orthorhombic Ta-Fe-Ru compound Ta3FeRu4 [Pmmm] / DFT (r2SCAN) / absolute local spin moment on Fe including SOC 3.20 μ_B
rhombohedral Sc-Cu-Ga compound ScCu4Ga2 [R-3m] / DFT (r2SCAN) / formation energy from the elements -0.23 eV per atom
tetragonal Mg-Ga-Sn compound Mg14GaSn [P4/mmm] / DFT (r2SCAN) / L* 94 / a* value 0.00 / CIELAB b* 0.00 / CIELAB chroma C* 0.00
PdRhIrO6 [P-31c] / DFT (r2SCAN) / worst-axis resistivity scaling figure of merit ρ_0 × λ 62.1 ×10⁻¹⁶ Ω m² / transport spin polarization P_t -97 %
atokite (SnPd3), Ni atom occupying a Pd lattice site (NiPd), 1 in 24 / DFT (r2SCAN) / unit-cell edge length a 3.992 angstrom / average distance from the dopant site to its 12 nearest neighbors 2.785 angstrom / atomic volume change ΔΩ/Ω_0 -0.773 %
triclinic C17H17NO5 [P-1] / r2SCAN+rVV10 / ΔE_hull 198 meV atom⁻¹ / cohesive energy (E_coh) 5.02 eV per atom / mass per unit volume 1.44 g/cm^3
orthorhombic KAuO2(010) on an orthorhombic Sr3As4(110) substrate / r2SCAN+rVV10 with HSE06 band edges / hole barrier from KAuO2 into Sr3As4 -1.97 eV / electron barrier from Sr3As4 into KAuO2 -0.20 eV
monoclinic P2Se [Pm] / r2SCAN+rVV10 / phosphorus 3p occupation number per atom 3.2 / selenium 4p occupation number per atom 4.2 / normalized first moment of the occupied Se 4p projected density of states about the VBM -3.50 eV
Zr3Ti3Sn2Si [P-62m], Mo substituting for Zr, 1 in 9 / r2SCAN+rVV10 (remark: doubtful: it includes the strain energy of another functional's geometry) / energy of substitution 1.57 eV
trigonal BaSnAs2O8 [P-3] / DFT (r2SCAN) / ω_LO,max 925 cm⁻¹
CaAu6In2 [C2/m] / DFT (r2SCAN) / DOS(E_F) (with SOC) 0.24 per eV per atom
tetragonal potassium tetrachloropalladate [P4/mmm] / r2SCAN+rVV10 (remark: without LO-TO splitting) / highest optical phonon frequency at Γ 326 cm⁻¹ [experiment: highest zone-centre phonon = 332 cm⁻¹ (powder, far-infrared spectrum)]
HfFeIrZn [F-43m], on the lattice of TiFeIrZn / DFT-PBEsol / lowest optical phonon frequency at Γ (imaginary shown as negative) 190.6 cm⁻¹
rhombohedral chromium tungsten fluoride CrWF6 [R-3] / hybrid DFT (HSE06) / optical dielectric constant 2.77 / refractive index (RI) 1.66 / linear birefringence 0.041 / below-gap reflectance 0.062 / electronic polarizability volume 9.14 Å³ per formula unit
orthorhombic scandium nickel germanide Sc4NiGe3 [Pmm2] / DFT (r2SCAN) / mean Bader basin volume V_Bader of Sc 11.9 Å3 / mean Bader basin volume V_Bader of Ni 23.2 Å3 / mean Bader basin volume V_Bader of Ge 25.9 Å3
monoclinic calcium titanium oxide Ca2Ti3O8 [C2/m] / DFT (r2SCAN) / electron effective mass m* 2.30 mₑ
Li2BaTe2 [I4/mmm] / MACE-MPA-0 (machine-learned potential) / lowest optical phonon frequency at Γ (imaginary shown as negative) 54.62 cm⁻¹
tetragonal ZnLi2SiS4 [I-4] / DFT-PBEsol / formation energy from the elements -1.04 eV per atom
tetragonal niobium selenide Nb5Se4 [I4/m] / DFT (r2SCAN) / interband ε_2 at 0.5 eV 74 / interband ε_2 at 0.75 eV 51 / interband ε_2 at 1 eV 36 / interband ε_2 at 1.25 eV 22 / interband ε_2 at 1.5 eV 19 / interband ε_2 at 2 eV 18
Sr4In3Ge [Pmm2] / DFT (r2SCAN) / worst-axis resistivity scaling figure of merit ρ_0 × λ 421 ×10⁻¹⁶ Ω m²
cubic Sc-Ir-In compound ScIr2In [Fm-3m] / GW (G0W0 from PBE) / mean density of states in a window of roughly ±0.2 eV centred on E_F 0.148 states/eV per atom
HfZrV6Ge4 [Amm2], -2.4% biaxial strain in the (001) plane / DFT-PBEsol / volume 14.6 Å³ per atom
monoclinic Al2Ag2TeS3 [C2] / DFT (r2SCAN) (remark: signs depend on the cell's orientation) / ionic contribution to the Pockels coefficient r32 1.26 pm/V / ionic contribution to the Pockels coefficient r43 0.99 pm/V / ionic contribution to the Pockels coefficient r52 0.88 pm/V / ionic contribution to the Pockels coefficient r41 0.72 pm/V / ionic contribution to the Pockels coefficient r63 0.56 pm/V / ionic contribution to the Pockels coefficient r22 0.25 pm/V
monoclinic Ti-Ni-Rh compound Ti3Ni2Rh2 [C2/m] / DFT (r2SCAN) / C11 265 GPa / C12 167 GPa / C13 145 GPa / C22 229 GPa / C23 184 GPa / C33 241 GPa